Calculated properties

[r2SCAN meta-GGA] hexagonal Y3Ir2AgIn3 (P-62m), at 4 GPa: electronic density of states near the Fermi level (within about 0.2 eV) = 0.591 states/eV per atom
[r2SCAN + spin-orbit coupling] monoclinic AgGaOS (P21/c), free carriers (electrons): 300 K Seebeck coefficient when doped to 1e+18 carriers per cubic centimeter = -349 uV/K, 300 K Seebeck coefficient when doped to 1e+19 carriers per cubic centimeter = -164 uV/K, 300 K Seebeck coefficient when doped to 1e+20 carriers per cubic centimeter = -46 uV/K
[r2SCAN meta-GGA] orthorhombic Ir4AgB3 (Pmmm): lightness in the CIE L*a*b* color space = 72, CIE 1976 a* coordinate = 1, b* value = -2, C* value in CIELAB color space = 2
[r2SCAN meta-GGA] monoclinic Ta4NbMo (C2/m): wavelength at the reflectance minimum = 520 nm, reflectance R(λ_dip) = 48 %
[r2SCAN meta-GGA] monoclinic MnZn3Ga (C2/c): number of electrons in occupied 3d states per Mn atom = 5.8, occupied Mn 3d band centre relative to E_F = -2.88 eV, number of electrons in occupied 3d states per Zn atom = 10, occupied Zn 3d band centre relative to E_F = -7.84 eV, number of electrons in occupied 4s states per Ga atom = 1.6, occupied Ga 4s band centre relative to E_F = -6.93 eV
[HSE06 hybrid DFT] monoclinic TiGaF5 (C2/c), lanthanum atom occupying a titanium lattice site, 1 in 4 (remark: doubtful: it includes the strain energy of another functional's geometry): substitution energy = -2.99 eV
[r2SCAN+rVV10] monoclinic SnGe2F6 (C2/c): stiffness matrix element C44 = 8.3 GPa, stiffness matrix element C55 = 5.6 GPa, stiffness matrix element C66 = 1.8 GPa, stiffness matrix element C15 = 3.7 GPa, stiffness matrix element C25 = 1.8 GPa, stiffness matrix element C35 = 4.2 GPa
[DFT (PBEsol)] hexagonal Zr6FeGa2 (P-62m): electronic density of states near the Fermi level (within about 0.4 eV) = 1.041 states/eV per atom
[r2SCAN with hybrid band edges] a-La2Si2O7/InAlAs2 interface (remark: a learned potential made the glass; this method failed its lab check): ΔE_c (La2Si2O7 relative to InAlAs2) = 2.53 eV, ΔE_v (hole barrier) = 2.861 eV
[r2SCAN meta-GGA] P2ON2F2 (Fdd2): mass density = 2.40 g/cc, signed distance to the hull of all other phases (positive above) = 24 meV/atom, atomisation energy per atom = 4.62 eV atom⁻¹
[r2SCAN meta-GGA] orthorhombic RbPO3 (Cmcm), (132)-oriented surface: surface ionization potential = 5.00 eV
[PET-OMat-S (machine-learned potential)] Hg2Cu3S5 (R3m): lowest zone-center optical phonon frequency (negative if imaginary) = 23.23 cm⁻¹
[r2SCAN meta-GGA] orthorhombic Au2GeSe3 (Imm2): volume per atom = 25.3 Å3/atom
[SevenNet-l3i5 (machine-learned potential)] CdMgSe2 (P4/mmm), on the lattice of CdMgS2: lowest zone-center optical phonon frequency (negative if imaginary) = 35.10 cm⁻¹
[r2SCAN meta-GGA] rhombohedral Ca3Ni7B2 (R-3m), (01-12)-oriented surface, top layer a half layer of Ca, then B: work function = 3.74 eV
[HSE06 hybrid DFT] tetragonal NaCaAsO4 (I-4): volume per atom = 17.8 Å3/atom [expt.: NaCaAsO4 (Pnma): volume 14.32 Å³/atom (173 K, diffraction)]